With r2SCAN+U+rVV10, we obtain for Al2CrCl8 (aluminum chromium chloride) (Pca2_1) a single-crystal elastic constant C44 of 6.2 GPa, a single-crystal elastic constant C55 of 5.7 GPa and a single-crystal elastic constant C66 of 7.9 GPa. With r2SCAN+rVV10, we obtain for the cubic InSb(111)A/trigonal MgAl2C2(0001) interface an ideal work of separation of 0.757 J m⁻², a minimum distance across the interface d_min of 2.60 Å and an interface dipole of 0.468 eV. With HSE06 hybrid DFT, we obtain for BeCdGe2P4 (I-4) a calculated smallest direct gap of 2.043 eV. With HSE06 hybrid DFT, we obtain for Ba2NiTcO6 (barium nickel technetium oxide) (R-3m) a magnitude of the largest Ni magnetic moment within atomic spheres of 1.70 μB and a magnitude of the largest Tc magnetic moment within atomic spheres of 0.58 μB. Calculations on Sr6CaZr(BO3)6 (R-3) with r2SCAN meta-GGA yield a root-mean-square displacement of Sr along one axis at 0 K of 0.042 Å, a root-mean-square displacement of Ca along one axis at 0 K of 0.047 Å, a root-mean-square displacement of Zr along one axis at 0 K of 0.033 Å, a root-mean-square displacement of B along one axis at 0 K of 0.054 Å and a root-mean-square displacement of O along one axis at 0 K of 0.062 Å. Calculations on Ba3Si2B6O16 (P-1) with r2SCAN meta-GGA yield an average Bader volume of Ba of 23.1 Å3, an average Bader volume of Si of 2.8 Å3, an average Bader volume of B of 1.3 Å3 and an average Bader volume of O of 14.2 Å3. Calculations on the S_Si-Cl_i complex in diamond cubic elemental silicon with r2SCAN meta-GGA yield a trap level Et − Ev (+1/0) of 0.65 eV. Calculations on TiW2RuN4 (titanium tungsten ruthenium nitride) (P-3m1) with r2SCAN meta-GGA yield a mass density of 11.94 g/cm^3, a nearest-neighbor distance averaged over all atoms of 2.142 Å, a lattice constant a of 2.864 Å, a unit cell dimension c of 11.22 Å and a ⟨d⟩ from the W site to its 6 NNs of 2.122 Å. With r2SCAN+rVV10, we obtain for the tetragonal In(001)/cubic CdTe(100) interface (remark: this method failed a lab check: work of separation) an ideal work of separation of 0.473 J m⁻². With HSE06+SOC, we obtain for Ag2In2Te3Se (C2) a 600 K intrinsic carrier concentration of 4e+15 cm^-3 and a 900 K intrinsic carrier concentration of 1.1e+17 cm^-3. Calculations on Sc2Ti2O7 (scandium titanium oxide) (C2/m) with r2SCAN meta-GGA yield a band gap pressure coefficient of 7.9 meV/GPa, a calculated V(dE_g/dV) of -1.13 eV and a K of 143 GPa. Calculations on the monoclinic ScAl3N4(010)/single-layer MoSe2 interface with r2SCAN+rVV10 (remark: an idealized interface; this method failed its lab check) yield a relaxed-ion inverse interface capacitance of 3.6 m²/F and a ΔEOT (relaxed ions) of 1.2 Å. With HSE06 hybrid DFT, we obtain for C16H30N2O4 (C2) a calculated Eg (direct) of 6.65 eV and a calculated energy gap including spin-orbit interaction of 6.64 eV. With r2SCAN+rVV10 with HSE06 band edges, we obtain for the cubic CdS(110)/orthorhombic K2SO4(100) heterointerface, fit 2 a valence band offset of CdS with respect to K2SO4 of 0.989 eV and a conduction band offset of CdS with respect to K2SO4 of -4.48 eV. With r2SCAN+D3(BJ), we obtain for GeSbSe3 (R-3) (+1% uniaxial strain along [1-100]) (remark: without LO-TO splitting) a highest phonon wavenumber at q = 0 (without LO–TO splitting) of 322 1/cm. With r2SCAN+rVV10, we obtain for Y2ZnSb (yttrium zinc antimonide) (Amm2) a magnitude of CQ(Sb) of 103 MHz and a max. NQR freq. (Sb) of 29.9 MHz. Calculations on LiRhS2 (P-3m1) with vdW-DF-cx yield a me* of 0.60 mₑ. Calculations on CaIrSn2 intermetallic (Cmcm) with r2SCAN meta-GGA yield a G-modulus of 43.4 GPa, a Young's modulus (Y) of 111 GPa, a Poisson ratio of 0.28, a mass density of 8.77 g/cm^3, a K of 83.3 GPa and a universal elastic anisotropy (AU) of 0.99. With r2SCAN meta-GGA, we obtain for Ti3VN4 (titanium vanadium nitride) (Pm-3m) (at 600 K) a cutoff frequency for 50% of the phonon heat transport of 148 1/cm and a cutoff frequency for 90% of the phonon heat transport of 198 1/cm. Calculations on LaNiPtSb2 (lanthanum nickel platinum antimonide) (P4/nmm) with r2SCAN meta-GGA yield a Vzz(La) of -2.58 ×10²¹ V/m², a (Vxx − Vyy)/Vzz at the La site of 0.00, a magnitude of CQ(La) of 12.9 MHz, a max. NQR freq. (La) of 2.76 MHz, a Vzz(Ni) of -0.20 ×10²¹ V/m² and a (Vxx − Vyy)/Vzz at the Ni site of 0.00. Calculations on Mg2BeCd3Te6 (P3m1) with r2SCAN meta-GGA yield an E_form of -0.66 eV/atom. With r2SCAN+rVV10 with HSE06 band edges, we obtain for the cubic NaI(100)/cubic KBr(100) heterointerface, fit 2 a valence band offset of NaI with respect to KBr of 0.854 eV and a conduction band offset of NaI with respect to KBr of -0.194 eV. With r2SCAN meta-GGA, we obtain for CoZn2Al6 intermetallic (P-62m) a mass density of 4.405 g/cm^3, a nearest-neighbor distance averaged over all atoms of 2.506 Å, a lattice constant a of 6.993 Å, a unit cell dimension c of 3.130 Å and a ⟨d⟩ from the Zn site to its 9 NNs of 2.685 Å. Calculations on CsAlBr4 (Pnma) with r2SCAN+SOC yield a valence-band spin-splitting energy of 0.00 meV, a valence-band spin-splitting coefficient α of 0.00 eV Å, a spin splitting ΔCB of 0.00 meV and a spin-splitting coefficient α for conduction electrons of 0.00 eV Å. With r2SCAN meta-GGA, we obtain for greenockite (cadmium monosulfide) (+2% uniaxial strain along [0001], other dimensions held) a softest optical mode frequency at q = 0 (negative if unstable) of 44.34 1/cm, a ⟨ε∞⟩ of 5.426 and an orientationally averaged refractive index in the long-wavelength limit of 2.329. Experimentally, unstrained CdS (P63mc) has an electronic permittivity of 5.25 (average over crystal directions) and a refractive index of 2.32. With r2SCAN+rVV10, we obtain for GdFe(CN)6·4H2O (Cmcm) a vib. free energy (50 K) of 163 meV/atom, a vib. free energy (100 K) of 161 meV/atom, a vib. free energy (200 K) of 152 meV/atom, a vib. free energy (298 K) of 138 meV/atom, a vib. free energy (600 K) of 65 meV/atom and a vib. free energy (1000 K) of -77 meV/atom. With r2SCAN+rVV10, we obtain for non-crystalline In2O3-ZnO-Ga2O3 (31.3 mol% In2O3 and 21.4 mol% Ga2O3, balance ZnO) (remark: a learned potential made the glass) a ρ of 6.105 g/cm^3, a Young's modulus (Y) of 103.580 GPa, an average cation coordination number of 4.922, a mean bond length of 2.046 Å and an energy of formation of -1.777 eV/atom. Calculations on BaPm2PtO5 (barium promethium platinum oxide) (P4/mbm) with r2SCAN meta-GGA yield an in-plane (ab) electron effective mass of 0.70 mₑ and a me* along c of 0.97 mₑ. With r2SCAN meta-GGA, we obtain for Y4W2Al3C3 (C2/c) an Y 4d orbital occupancy per atom of 2.1, an occupied Y 4d band centre relative to EF of -2.47 eV, a W 5d orbital occupancy per atom of 4.7, an occupied W 5d band centre relative to EF of -2.99 eV, an Al 3p orbital occupancy per atom of 2.2 and an occupied Al 3p band centre relative to EF of -2.49 eV. With r2SCAN meta-GGA, we obtain for Fe2Ga2Ge3 (iron gallium germanide) (C222) an E_form of -0.01 eV/atom. Calculations on BaRuInP (barium ruthenium indium phosphide) (P4/nmm) with r2SCAN+rVV10 yield a worst-axis ρ0λ of 179 ×10⁻¹⁶ Ω m². With r2SCAN meta-GGA, we obtain for Ta2W (I4/mmm) an unscreened free-carrier plasma energy ħω_p of 7.03 eV, a smallest principal value of unscreened ħω_p of 5.94 eV, a lowest plasmon frequency of 23.47 eV, a solar absorptance of an opaque sample of 37 %, a T_lum (film thickness 10 nm) of 24 % and a hyperbolic window width of 0.00 eV.